Simulation summary

Mn2FeCoP2 (Pmc21) by r²SCAN+DMFT at 600 K with a fixed double counting => smaller of the magnetic-ion shares of the valence and conduction band edge states in DMFT, taken as 0 when no gap exists or a wide band sets it 0.00 %
Cu3CoO6 (Cmmm) by r²SCAN+U => σ_abs/V for a small spherical nanoparticle in water at λ = 400–700 nm 20 μm²/μm³, σ_abs/V for a small spherical nanoparticle in water at λ = 700–1350 nm 5.7 μm²/μm³
Pb5SnSe6 (C2/m) by r²SCAN+rVV10 => m_h* (8° from c) 0.12 m_e, hole mass along the b-axis 0.13 m_e, effective mass of holes at 8° to the bc-plane normal 0.14 m_e
Ge-Se-Sb glass (38 at.% Se and 16 at.% Sb, balance Ge) by r²SCAN with HSE06's shift (remark: a learned potential made the glass; this method failed a lab check: Tauc gap, between like materials) => computed E_g (Tauc) 0.673 eV
Na2NiCoF8 (Cmmm) by r²SCAN+U => shortest Ni–F bond length 1.77 angstrom, shortest Co–F bond length 1.81 angstrom, shortest Na–F bond length 2.22 angstrom
SiGe (Ge content 56.25%)/SiGe (Ge content 40.625%) heterostructure on a (001) Si substrate by HSE06 with spin–orbit coupling => conduction band offset (second layer relative to the first layer) -0.061 eV, valence band offset (first layer relative to the second layer) 0.158 eV, computed bandgap of the first layer 0.733 eV, computed bandgap of the second layer 0.831 eV
ScSbTe3 (Pnma), Te_{i} center, in the growth environment that most promotes this defect by r²SCAN+rVV10 with HSE06 band edges (remark: further charges may be stable) => formation energy ΔE_f with the Fermi level at the center of the bandgap 1.91 eV
Y2Rh4Ga5 (Fmmm) by r²SCAN => R at λ = 450 nm 41 %, R at λ = 550 nm 50 %, R at λ = 633 nm 51 %, R at λ = 650 nm 52 %
zinc telluride (ZnTe) by r²SCAN => lattice parameter along the a axis 6.114 angstrom, ρ_calc 5.609 g/cm3, average nearest-neighbor distance 2.647 angstrom, average distance between Te and its 4 nearest neighbours 2.647 angstrom; vs experiment: a = 6.101 Å (powder, X-ray diffraction), density 5.636 g/cm³ (cubic, single crystal, 298 K)
BaSn6Te8 (P-3) by r²SCAN+rVV10 => ρ × λ (worst axis) 76.6 ×10⁻¹⁶ Ω m²
(101) ScFe4Al8 surface (I4/mmm), terminated by Al over Fe2Al2 and, on the other side, terminated by Al over ScFe2Al2 by r²SCAN => average surface formation energy 1.89 J/m^2, mean surface stress (f_xx + f_yy)/2 (tension positive) 0.7 N/m
(20-1) Sr8PtSi2O14 surface (C2), terminated by O over SiO, from the bulk band edges by HSE06 => surface electron affinity χ 1.8 eV